At the DFT-r2SCAN level, Ca3In2Ga4 (C2/m) shows a bare intraband plasma frequency ħω_p of 3.37 eV, a lowest of the three principal unscreened plasma energies of 2.45 eV, a first (lowest) plasmon energy of 12.40 eV, a solar-weighted absorptance of an optically thick sample of 43 %, a luminous transmittance of a 10 nm thick film of 18 % and a spectral extent of optical hyperbolicity of 0.00 eV.

At the DFT-r2SCAN level, Nb6Ru5Cu (Immm) shows a CIE L* of 81, a CIELAB a* of 0.00, a b* value of -1 and a chroma C* of 1.

According to GLLB-SC, CN (Pnnm) ((010)-plane biaxial strain: -0.5%) has a calculated minimum vertical band gap of 6.152 eV.

According to M11, SrNiF6 (R-3m) (at 16 GPa) has a calculated minimum vertical band gap of 9.646 eV.

According to r²SCAN+rVV10, Na3Ac2PuSe6 (C2/m) has an electron effective mass m_n* (density of states) of 13 m_e, an effective DOS N_c (T = 300 K) of 1.2e+21 cm^-3, an energy separation to the next conduction band of the same spin of 0.00 eV, an energy separation to the opposite-spin conduction band minimum of 0.81 eV, a hole density-of-states effective mass of 11 m_e and an effective valence band density of states (300 K) of 9.1e+20 cm^-3.

According to DFT-r2SCAN, stannite CuZn2GaS4 has an average on-site IFC (Cu) of 64 N/m, an average on-site IFC (Zn) of 111 N/m, an average on-site IFC (Ga) of 182 N/m and an average on-site IFC (S) of 164 N/m.

At the DFT-r2SCAN level, Hf2Ti3In3 (Immm) shows an avg. Bader charge (Hf) of 0.41 e, an avg. Bader charge (Ti) of 0.80 e and an avg. Bader charge (In) of -1.07 e.

According to r²SCAN+U, MgCr2O4 (magnesium chromite) (Cmcm) has a calculated minimum direct band gap of 2.99 eV. In the lab, MgCr2O4 (Fd-3m) shows a band gap of 2.98 eV (nanostructure).

At the HSE06 with spin–orbit coupling level, Mg2Si2As3P (C2) shows an undoped electrical conductivity over relaxation time at 900 K of 5.5e-05 ×10¹⁸ per Ω m s.

According to DFT-r2SCAN, TmBi2O4I (P4/mmm) has a 2p-projected electron count per O site in the occupied bands of 5.0, an occupied O 2p band center relative to the valence band maximum of -2.87 eV, a 5p-projected electron count per I site in the occupied bands of 5.5 and an occupied I 5p band center relative to the valence band maximum of -1.58 eV.

According to DFT-r2SCAN, a (011) slab of CaRhIr (Cmcm) has a work function φ of 3.30 eV.

At the DFT-r2SCAN level, SrAlNbO5 (C2/c) shows a Fröhlich polaron coupling constant for holes of 5.67 and an average ħω_LO of 66 meV.

According to r²SCAN with spin–orbit coupling, electrons in the conduction band of ordered Hg0.5Zn0.5Te (Cm) (remark: The undoped crystal's own electrons and holes change the coefficient by 10 μV/K or more up to 10¹⁸ per cm³ at 900 K, and the second set's often at heavier doping and lower temperature too. Those values hang on the gap, and on giving electrons and holes the same relaxation time. r2SCAN usually makes a gap too narrow. HSE06 gives these bands a gap of 0.72 eV) has a maximum power factor divided by relaxation time at 300 K of 0.73 ×10¹⁰ W/(m K² s), a maximum power factor divided by relaxation time at 600 K of 2.1 ×10¹⁰ W/(m K² s) and a maximum power factor divided by relaxation time at 900 K of 5.2 ×10¹⁰ W/(m K² s).

At the DFT-r2SCAN level, Ca2Cu4In3 (Cmce) shows an avg. Bader charge (Ca) of 1.35 e, an avg. Bader charge (Cu) of -0.53 e and an avg. Bader charge (In) of -0.19 e.

According to r²SCAN+rVV10, RbKUS4 (Cmcm) has an electron effective mass m_n* (density of states) of 6.2 m_e, an effective DOS N_c (T = 300 K) of 3.9e+20 cm^-3, an energy separation between the two lowest conduction bands of 0.00 eV, a hole effective mass of 1.1 m_e, a hole density-of-states effective mass of 1.5 m_e and an effective valence band density of states (300 K) of 4.8e+19 cm^-3.

According to DFT-r2SCAN, Sr2Ni3Si2 (Pmma) has a C44 of 30.0 GPa, a C55 of 65.5 GPa and a C66 of 45.9 GPa.

At the DFT-r2SCAN level, a (110) slab of ordered InAs0.5Sb0.5 (I-42d) (film 8.9 angstroms in thickness) shows a surface EA of 3.87 eV.

According to DFT-r2SCAN, LiV2Br6 (P-31m) has an avg. spin mag. moment per V (own + induced) of 2.5 μB.

At the AFQMC on cohesion (against r²SCAN+rVV10) level, RbSrBr3 (Imma) shows an AFQMC correction to the cohesive energy of -0.05 eV/atom.

According to DFT (LDA), V_In^0 in Sc4Ir2In (R-3m) (49 atoms/cell) has a DOS within ~0.4 eV of E_F of 0.688 states/eV per atom.

According to r²SCAN shifted to the HSE06 gap with spin–orbit coupling, LiNbI6 (C2/m) has a real part of the refractive index at 589 nm with the electric field 25° off the a axis of 2.39, an index of refraction for b-polarized light (589 nm) of 2.71 and a refractive index n for 589 nm light polarised at 46° to the c axis of 3.06.

At the DFT-r2SCAN level, TaPd4Cu3 (I4/mmm) shows a CIE L* of 83, a CIELAB a* of 1, a b* value of -2 and a chroma C* of 2.

At the DFT-r2SCAN level, TiNb2Ga2 (P4/mbm) (remark: metallic, and in good metals electrons carry most of the heat) shows a B/G ratio of 1.54, a longitudinal speed of sound of 6.38 km s⁻¹, a transverse speed of sound of 3.76 km s⁻¹, a v_m of 4.17 km s⁻¹, a Debye temperature T_D of 486 K and a glass limit of κ_lat of 1.2 W/mK.

At the PET-OMat-S (machine-learned potential) level, CuGaSeTe (R3m) shows a ΔE_f of -0.29 eV/atom.

According to r²SCAN+rVV10, Sr2MnHfSe5 (Cmc21) (T = 300 K) has a median speed of the phonons responsible for heat conduction along the easiest heat-flow direction of 1.3 km s⁻¹ and a median τ of heat-carrying phonons along the κ_max direction of 5.9 ps.

At the r²SCAN+U level, MnFeVO5 (Cmc21) shows a magnetization M of 0.00 μB/atom.

According to r²SCAN+U, CdSn4S8 (F-43m) has a ΔE_f of -0.45 eV/atom.

At the r²SCAN+rVV10 level, amorphous Si–Al–O–N (27.1 at.% Si, 10 at.% Al, 50.3 at.% O and 12.6 at.% N) (remark: a learned potential made the glass) shows a κ_min (Cahill-Pohl, 300 K) of 1.3 W/mK, a Cahill minimum lattice thermal conductivity κ_min at high temperature of 1.6 W/mK, a longitudinal wave velocity of 7.34 km s⁻¹ and a transverse sound velocity of 4.26 km s⁻¹.

At the r²SCAN+rVV10 with HSE06 band edges level, molybdenum diselenide (0001) covered by hexagonal boron nitride (0001) shows a valence band offset of BN with respect to MoSe2 of -1.44 eV and a conduction band offset of BN with respect to MoSe2 of 2.68 eV.

At the DFT-r2SCAN level, NbVO4 (Pbcn) shows a ρ_calc of 5.36 g cm⁻³, a ΔE vs. competing phases of 9 meV atom⁻¹ and a cohesive energy E_c of 6.55 eV/atom.

At the DFT-r2SCAN level, henmilite (Ca2Cu[B(OH)4]2(OH)4) (P-1) shows a shear modulus μ of 22.1 GPa, an elastic modulus (E) of 56.5 GPa, a Poisson ratio of 0.28, a ρ_calc of 2.52 g cm⁻³, a bulk modulus of 42.2 GPa and an elastic anisotropy index Aᵁ of 0.39. When Ca2Cu[B(OH)4]2(OH)4 (P-1) is measured, the density is 2.52 g/cm³ (henmilite, calculated from X-ray cell).

According to PBEsol+DMFT, V_Cr^0 (site 3 of 3) in Ti3Cr3CN5 (P3m1) (48 atoms/cell) (remark: not the ground state) has a long-time d-shell moment in the paramagnet (maximum over sites) of 2.815 μB and a maximum short-time (τ = 0) d-shell moment of 3.052 μB.